DFT results

Compound  Space group  Case  Theory  Mean atomic volume [Å³ per atom]  measured
ordered Cd0.25Hg0.75S  P-43m, No. 215  -  DFT (PBEsol)  25  -
Bi2O2Se  I4/mmm  -  r2SCAN+rVV10  18  volume 18.49 Å³/atom (diffraction)
BeGeN2  P4_12_12, No. 92  -  r2SCAN meta-GGA  10  -
ZnIn2Ga2O7  P-6m2, No. 187  -  r2SCAN meta-GGA  12  -
Ba2NCl  R-3m, No. 166  -  vdW-DF2  30  -
RbAuTe  P63/mmc  -  DFT (PBEsol)  33  volume 32.81 Å³/atom (diffraction)
Th2(CN2)N2  Immm, No. 71  -  r2SCAN meta-GGA  20  -
LiPd7  Fm-3m, No. 225  -  r2SCAN meta-GGA  15  -
K2NbO3(OH)  Cm, No. 8  -  PBE0  14  -
ScZrAsP  P4/mmm  -  r2SCAN meta-GGA  19  -
Lu7Sc5O18  P2_1/c, No. 14  -  HSE06 hybrid DFT  12  -
Li3Ti4O9  Amm2, No. 38  -  DFT (PBEsol)  10  -
Bi2ZnPdO6  P2_1/c, No. 14  -  r2SCAN meta-GGA  12  -
Ga2AlBN4  P-42m, No. 111  +0.75% equibiaxial strain in (001)  PET-OMat-S+D3(BJ) (machine-learned potential)  10  -
Li2MnCl4  I4/mmm  -  r2SCAN+U+rVV10  19  -
NaSnF  P4/mmm  -  r2SCAN+rVV10  20  -
Li3CoCr2O6  C2/m, No. 12  -  r2SCAN+U  8  -
rock-salt ScAs  -  -1.2% equibiaxial strain in (001)  r2SCAN meta-GGA  20  unstrained ScAs (Fm-3m): volume 20.39 Å³/atom (diffraction)
Mg2BeN2  Ibam, No. 72  -  HSE06 hybrid DFT  9  -
BaScGeH  P-6m2, No. 187  -  DFT (PBEsol)  22  -
AgAl3  I4/mmm  -  DFT (PBEsol)  16  -
double perovskite Ca2CrReO6  -  -  r2SCAN meta-GGA  11  -
ThAsSe  P2_1/c, No. 14  -  r2SCAN meta-GGA  25  -
Y7Te8I5  Imm2, No. 44  -  r2SCAN+rVV10  43  -
Ni5Si2Te8  R-3m, No. 166  -  r2SCAN meta-GGA  21  -
Sr2CoO4  P2_1, No. 4  -  r2SCAN+U  16  -
Ti5Sn2S12  C2/m, No. 12  -  r2SCAN+rVV10  22  -
WTeBr4  I4  -  r2SCAN+rVV10  33  -
ZnBN  R-3m, No. 166  -  r2SCAN+rVV10  11  -
Tl2TeBr6  Fm-3m  -  r2SCAN+rVV10  32  Tl2TeBr6 (P4/mnc): volume 33.10 Å³/atom (diffraction)
(C4H6O2)(Br2)  C2/m  -  r2SCAN+D4  14  -
(POCl3)(Cl2)2  Cm, No. 8  -  r2SCAN+D4  29  -